Computed values

With an estimate of Ce³⁺'s light (PBEsol ΔSCF and a learned potential's force constants), we obtain for Li2CaMgAl2N4 in P-1 a Ce(III) luminescence Stokes shift (est.) of 0.21 eV and an estimated bandwidth of each component of the Ce³⁺ emission doublet at 300 K of 200 meV.

Calculations on the point defect V_{O} in ordered BaHf0.5Ti0.5O3 in P4mm (1b position, fractional coordinates 0.5, 0.5, 0.96) with r2SCAN with HSE06 band edges (remark: further charges may be stable) yield an unpaired electron count at charge +2 of 0.00 and an unpaired electron count at charge +1 of 1.

Calculations on Ag6AuIn2 in C2/m with DFT-r2SCAN yield a 4d-projected local density of states at the Fermi level per eV per silver atom of 0.043, a 5d-projected local density of states at the Fermi level per eV per gold atom of 0.068, a 5s-projected local density of states at the Fermi level per eV per indium atom of 0.11 and a 5p-projected local density of states at the Fermi level per eV per indium atom of 0.49.

Calculations on KBa2ReN4 in P21 with DFT-r2SCAN yield an effective mass of electrons along the crystallographic b axis of 0.80 m_e, a me* (12° from [001]) of 1.2 m_e and a me* at 12° from the (100) plane normal of 3.9 m_e.

With r2SCAN+D4, we obtain for La6GaTe5 in P-3m1 a ρ_calc of 6.35 g/cm³, an E_compound − E_competing phases of 61 meV/atom and a density of states at the Fermi level of 0.62 per eV per atom.

Calculations on the point defect Be_{i} in S12A7 (Sr12Al14O33) in I-4 with the study of a defect (r2SCAN, against HSE06's band edges) yield a ΔEf of the defect at midgap under optimal growth conditions for its formation of -1.14 eV and a ΔEf of the interstitial (EF at mid-gap, μ of the pure element) of -1.92 eV.

Calculations on holes in La2CuSbS5 in Ima2 with HSE06 + spin-orbit coupling yield a Seebeck coefficient at 300 K and a carrier concentration of 1e+18 cm⁻³ of 596 μV/K, a Seebeck coefficient at 300 K and a carrier concentration of 1e+19 cm⁻³ of 400 μV/K, a Seebeck coefficient at 300 K and a carrier concentration of 1e+20 cm⁻³ of 225 μV/K and a Seebeck coefficient at 300 K and a carrier concentration of 1e+21 cm⁻³ of 121 μV/K.

Calculations on KTlPbSe2 in C2/m with r2SCAN shifted to the HSE06 gap + spin-orbit coupling yield a refractive index extrapolated to infinite wavelength of 2.98, a high-frequency dielectric constant of 8.87, a RI at 589 nm of 3.37, a Δn(λ → ∞) of 0.581, a birefringence (λ = 589 nm) of 0.584 and a direct absorption onset at α = 1 μm⁻¹ of 1.30 eV.